r-BN (space group R3m), wavelength: 1064 by crystal optics for second-harmonic generation (r2SCAN's bands, shifted to HSE06's gap) -> spatial walk-off in the optimum phase-matching direction for SHG of 1064 nm light 10.1 deg, refractive-index anisotropy at 1064 nm 0.465, minimum phase-matchable second-harmonic wavelength λSH 228 nm [lab value: BN (hexagonal layered (hBN), P63/mmc): size of the birefringence = 0.9 (single crystal, at 250 nm, optically negative, imaging spectroscopic ellipsometry)]